Calculated properties

Within DFT (r2SCAN), ZrNiIrZn [I-4m2] is found to have an ε″ (interband, 3 eV) of 18 and an ε″ (interband, 5 eV) of 14.

Within DFT (r2SCAN), the (01-12) facet of β-strontium cyanamide is found to have a γ_surf of 0.4 J/m2.

As2O5 [P212121] (at 300 K) was studied in DFT (r2SCAN), where its frequency below which phonons contribute 50% of κL in 100 nm grains equals 100 cm⁻¹ and its frequency below which phonons contribute 90% of κL in 100 nm grains equals 239 cm⁻¹.

Positive charge carriers (holes) in AuAlTe [C2/m, monoclinic] was studied in r2SCAN+SOC (remark: The undoped crystal's own electrons and holes change the coefficient by 10 μV/K or more up to 10²⁰ per cm³ at 300 K, up to 10²⁰ at 600 K and up to 10²⁰ at 900 K, and the second set's often at heavier doping and lower temperature too. Those values, of which some even have their sign reversed, hang on the overlap, and on giving electrons and holes the same relaxation time. r2SCAN can close a real gap. HSE06 gives these bands no gap), where its maximum S²σ/τ at 300 K equals 3.6 ×10¹⁰ W/(m K² s), its maximum S²σ/τ at 600 K equals 12 ×10¹⁰ W/(m K² s) and its maximum S²σ/τ at 900 K equals 20 ×10¹⁰ W/(m K² s).

Hf2CCl2 [P-3m1] was studied in r2SCAN+rVV10, where its DOS at EF with SOC equals 0.22 per eV per atom and its cohesive energy including spin-orbit coupling equals 6.32 eV per atom.

CsAg2TaS4 [Ama2] was studied in r2SCAN+rVV10, where its energy offset between the first and second valence bands equals 0.00 eV.

Cu3TiTe3I [R3m, rhombohedral] was studied in hybrid DFT (HSE06), where its computed min. direct gap equals 2.05 eV.

Hg2Te2Se3S [Cm, monoclinic] (-1.5% equibiaxial strain in (001)) was studied in r2SCAN+D3(BJ), where its volume per atom equals 26 Å3/atom.

Within r2SCAN+rVV10 with HSE06 band edges, mullite-type Bi2Al4O9(010) deposited on c-BN(110) is found to have a VBM of the film relative to the substrate of -0.42 eV and a CBM of the film relative to the substrate of -2.35 eV.

Ba2PdAu3Sb4 [P-4m2, tetragonal] was studied in r2SCAN+rVV10, where its D(EF) equals 0.40 per eV per atom.

Within DFT (r2SCAN), Li2Cd2TeO6 [C2/m] is found to have a formation enthalpy of -1.5 eV per atom.

Within r2SCAN+U, Ba5Pu2O12 [P-1, triclinic] is found to have a magnetization M of 0.0 μB per atom.

Cs2SrThSe4 [P2/m, monoclinic] was studied in r2SCAN+rVV10, where its 5p orbital population per Cs atom (occupied states) equals 6.0, its mean energy of the filled cesium 5p states measured from the valence band edge equals -8.04 eV, its 6d orbital population per Th atom (occupied states) equals 2.3, its 5f orbital population per Th atom (occupied states) equals 0.6, its mean energy of the filled thorium 5f states measured from the valence band edge equals -0.81 eV and its 4p orbital population per Se atom (occupied states) equals 5.0.

Within DFT-PBEsol, KNa2Sb [Fm-3m, cubic] (+1.6% equibiaxial strain in (001)) is found to have a ρ of 2.969 g cm⁻³, a nearest-neighbor distance averaged over all atoms of 3.350 Å, a d_min(Na–first shell) of 3.350 Å, a longest Na bond length in the first coordination shell of 3.350 Å and a (001) out-of-plane strain of -1.302 %.

Within DFT (r2SCAN), Ti5Al2C3 [R-3m, rhombohedral] is found to have a ħω_ph at 50% of cumulative ρ(77 K) of 25 meV.

The (10-11) facet of Ba6In5N [R-3c, rhombohedral] (terminated by half a plane of N over In) was studied in DFT (r2SCAN), where its vacuum work function equals 2.9 eV.

CrIr2 [Pnma, orthorhombic] was studied in r2SCAN+SOC, where its magnetic anisotropy constant K equals 2.47 MJ/m³ and its magneto-crystalline anisotropy energy E_MCA equals 0.63 meV per magnetic atom.

Zr2AgIn [P4/mmm, tetragonal] was studied in OFR2, where its volume per atom equals 20 Å3/atom.

half-Heusler TiIrSb was studied in r2SCAN+rVV10, where its computed energy gap equals 1.1 eV. Measurements on TiIrSb (F-43m) find an optical gap of 2.4 eV (diffuse reflectance).

A neutral cobalt-on-ruthenium antisite defect (site 2 of 2) in Ru3CoNi2Al6 [I4/mmm, tetragonal] (24-atom cell, chemical potentials of the pure elements) was studied in DFT (r2SCAN), where its formation enthalpy equals 0.7 eV.

LaY3Ti4O12 [Pm, monoclinic] was studied in hybrid DFT (HSE06), where its largest sphere-integrated Ti moment magnitude equals 0.67 μB.

Within r2SCAN-L, Y6C2NO3 [C2/m] (at 2 GPa) is found to have a volume per atom of 15 Å3/atom.

CaCuIn2 [Cmcm, orthorhombic] was studied in DFT-PBEsol, where its volume per atom equals 22 Å3/atom. In experiments on CaCuIn2 (Cmcm), the volume is 22.09 Å³/atom (diffraction).

LiAgB2Se4 [I-4, tetragonal] was studied in hybrid DFT (HSE06), where its computed energy gap equals 2.8 eV.

AgRe2O8 [P-1, triclinic] was studied in r2SCAN+rVV10, where its average electron effective mass equals 15.00 mₑ.

LaZn2GaGe [P4/nmm] was studied in DFT (r2SCAN), where its L* (CIELAB colour) equals 79, its a* (CIELAB colour) equals 0.00, its b* value equals 0.00 and its C* (CIELAB color) equals 0.00.

Si29.6Al3.5Sc2.1O58.9N5.8 glass was studied in a learned potential, where its mass density equals 2.418 g cm⁻³, its number of atoms per unit volume equals 71.174 atoms/nm³ and its mean cationic coordination number equals 4.080.

Hf12TiN7 [R-3, rhombohedral] was studied in DFT (r2SCAN), where its formation enthalpy equals -1.3 eV per atom.

Within r2SCAN+U, Ba2CuWO6 [C2] is found to have a Vzz(Cu) of -19.2 ×10²¹ V/m², a Cu quadrupolar asymmetry parameter ηQ of 0.05, a modulus of the copper nuclear quadrupole coupling e²Qq/h of 102 MHz and a Cu NQR frequency ν_NQR (highest line) of 51.0 MHz.

Sr2La2Cu3O10 [I4/mmm, tetragonal] was studied in DFT (r2SCAN), where its magnetization M equals 0.0 μB per atom.

the W(111)/monolayer α-In2Se3 (octahedral In down) junction was studied in r2SCAN+rVV10 (remark: the sheet didn't stay whole), where its ideal work of separation (unrelaxed) equals 4.14 J/m2, its sheet-to-surface distance equals 1.68 Å, its WF of the contact equals 4.26 eV and its ΔE_vac on adding the sheet equals -0.172 eV.

In3GaAs4 [P-43m, cubic] was studied in r2SCAN+rVV10, where its computed energy gap equals 0.0 eV. When In0.75Ga0.25As (alloy, F-43m) is measured, the band gap is 0.57 eV (12 K, band-to-band photoluminescence peak).